{"formula": "Al₃Au₂Ca₂", "sg": "C2/m", "xc": "r2SCAN", "elastic tensor component C11 [GPa]": 92.6, "elastic tensor component C12 [GPa]": 52.0, "elastic tensor component C13 [GPa]": 31.2, "elastic tensor component C22 [GPa]": 145, "elastic tensor component C23 [GPa]": 65.2, "elastic tensor component C33 [GPa]": 123}
{"formula": "TiInCoS₃", "sg": "P2₁/m", "case": "(10-1) surface, terminated by In over S", "xc": "r2SCAN", "m_loc of the uppermost Co sites [Bohr magnetons]": 1.71}
{"formula": "Ca₄SbS₂", "sg": "Cmcm", "xc": "r²SCAN+rVV10", "antimony electric field gradient (Vzz) [×10²¹ V/m²]": -15.1, "Sb-site field-gradient asymmetry parameter": 0.47, "magnitude of CQ(Sb) [MHz]": 198, "highest-frequency Sb NQR line [MHz]": 57.1, "sulfur electric field gradient (Vzz) [×10²¹ V/m²]": 1.58, "S-site field-gradient asymmetry parameter": 0.24}
{"formula": "RhNiAs", "sg": "P4/nmm", "xc": "r2SCAN", "average volume per atom [Å³/atom]": 13, "measured": "volume = 13.05 Å³/atom (diffraction)"}
{"formula": "ordered Mg₀.₅Zn₀.₅SiAs₂", "sg": "I-4", "xc": "r2SCAN", "per-atom electron population of the occupied Zn(3d) states": 10, "occupied Zn 3d band centre relative to the VBM [eV]": -6.79, "per-atom electron population of the occupied Si(3p) states": 2.4, "per-atom electron population of the occupied As(4s) states": 1.6, "occupied As 4s band centre relative to the VBM [eV]": -10.77, "per-atom electron population of the occupied As(4p) states": 4.1}
{"formula": "InHgAsSe", "sg": "R3m", "case": "absolute temperature 300 K", "xc": "r²SCAN+rVV10", "lattice thermal conductivity along the a axis within a single 100 nm grain [W m-1 K-1]": 1.4, "b-axis κph within one 100 nm crystallite [W m-1 K-1]": 1.4, "lattice thermal conductivity along the c axis within a single 100 nm grain [W m-1 K-1]": 0.74}
{"formula": "Cu₂CaS₂", "sg": "P-3m1", "case": "Cu_{Ca}, at the defect's most favorable μ limit", "xc": "r²SCAN with HSE06 band edges", "formation energy ΔEf with the Fermi level at the center of the bandgap [eV]": -0.03}
{"formula": "film of hexagonal Ti₂GaC (0001) on tetragonal AlGaAs₂ (112) [zincblende (110)]", "xc": "r²SCAN+rVV10", "remark": "this method failed a lab check: work of separation", "work of separation [J/m^2]": 3.05}
{"formula": "Ti3Co13", "sg": "P-6m2", "case": "at 8 GPa", "xc": "r2SCAN", "remark": "doubtful", "average volume per atom [Å³/atom]": 11}
{"formula": "ZnTi4N2S", "sg": "P-6m2", "xc": "r2SCAN", "per-atom electron population of the occupied Zn(3d) states": 9.9, "occupied Zn 3d band center relative to the Fermi level [eV]": -6.93, "per-atom electron population of the occupied Ti(3d) states": 2.8, "occupied Ti 3d band center relative to the Fermi level [eV]": -2.80, "per-atom electron population of the occupied N(2p) states": 4.2, "occupied N 2p band center relative to the Fermi level [eV]": -5.64}
{"formula": "Cu₂Ti₃", "sg": "I4/mmm", "xc": "r2SCAN", "worst-axis resistivity scaling figure of merit ρ0 × λ [×10⁻¹⁶ Ω m²]": 17.0}
{"formula": "Sr2AlNbO6", "sg": "P4/mmm", "case": "-2% uniaxial strain along [001]", "xc": "HSE06", "lattice constant a [Å]": 3.938, "unit-cell parameter c [Å]": 7.635, "density [g/cm3]": 5.486, "average nearest-neighbor distance ⟨dNN⟩ [Å]": 2.065, "min. Nb–1NN distance [Å]": 1.918, "maximum distance from Nb to its first-shell neighbors [Å]": 1.969}
{"formula": "Ba3SiO", "sg": "Imma", "case": "(011) surface, ending in half a plane of Ba over Si and, on the other side, ending in half a plane of Ba over O", "xc": "r²SCAN+rVV10", "average surface formation energy [J/m^2]": 0.83, "mean direction-averaged surface stress (tensile positive) [N/m]": 0.6}
{"formula": "ZrCoNaSe₃", "sg": "P2₁/m", "xc": "r2SCAN", "average volume per atom [Å³/atom]": 23}
{"formula": "C₁₃H₁₇N₃O₄", "sg": "P-1", "xc": "r²SCAN+rVV10", "E above hull [meV/atom]": 290, "cohesive energy (E_coh) [eV/atom]": 4.66, "density [g/cm3]": 1.48}
{"formula": "CoKTeO₆", "sg": "P312", "xc": "r²SCAN+U shifted to the HSE06 gap", "calculated onset–gap separation (E_onset − E_gap) [eV]": 0.00, "energy at which direct absorption first reaches 10 per micrometre [eV]": 2.63, "α_dir(589 nm) [per μm]": 0.00, "ideal PCE at 0.5 μm absorber thickness (direct transitions only) [%]": 18.9}
{"formula": "Mg₂BO₃F", "sg": "Pnma", "xc": "r2SCAN", "remark": "without LO-TO splitting", "highest-frequency Γ mode without LO–TO splitting [cm^-1]": 1433}
{"formula": "SnP₂O₆ (tin(II) metaphosphate)", "sg": "P2₁/c", "xc": "r²SCAN+rVV10", "E above hull [meV/atom]": 21, "cohesive energy (E_coh) [eV/atom]": 5.23, "density [g/cm3]": 3.55, "formation energy with SOC [eV/atom]": -2.149, "measured": "SnP2O6 (amorphous): density = 3.38 g/cm³ (296 K)"}
{"formula": "Cu₂AgSrF₈", "sg": "I-4", "xc": "r2SCAN", "formation energy per atom [eV/atom]": -2.2}
{"formula": "orthorhombic LaInO3", "sg": "Pnma", "case": "Zr on La's site, in the growth that favours it most", "xc": "r²SCAN with HSE06 band edges", "remark": "further charges may be stable", "energy of formation for net charge +1 with the electron chemical potential at the VBM [eV]": -1.40, "energy of formation for net charge -1 with the electron chemical potential at the VBM [eV]": 7.09}
{"formula": "Sn₂Cs₂O₃", "sg": "Pnma", "xc": "r²SCAN+rVV10 and r²SCAN", "αh": 5.78, "average LO phonon energy [meV]": 31}
{"formula": "eitelite Na₂MgC₂O₆", "xc": "vdW-DF-cx", "B0 [GPa]": 68, "measured": "bulk modulus = 68.6 GPa (single crystal, synchrotron single-crystal XRD in a diamond-anvil cell)"}
{"formula": "Ag₃SbTe₄", "sg": "I-42m", "xc": "r2SCAN", "formation energy per atom [eV/atom]": -0.1}
{"formula": "Pt₆Ba₂BP", "sg": "R-3m", "xc": "r2SCAN", "per-atom electron population of the occupied Ba(5p) states": 6.0, "occupied Ba 5p band center relative to the Fermi level [eV]": -13.17, "per-atom electron population of the occupied Pt(5d) states": 9.0, "occupied Pt 5d band center relative to the Fermi level [eV]": -3.30, "per-atom electron population of the occupied B(2p) states": 2.8, "occupied B 2p band center relative to the Fermi level [eV]": -4.20}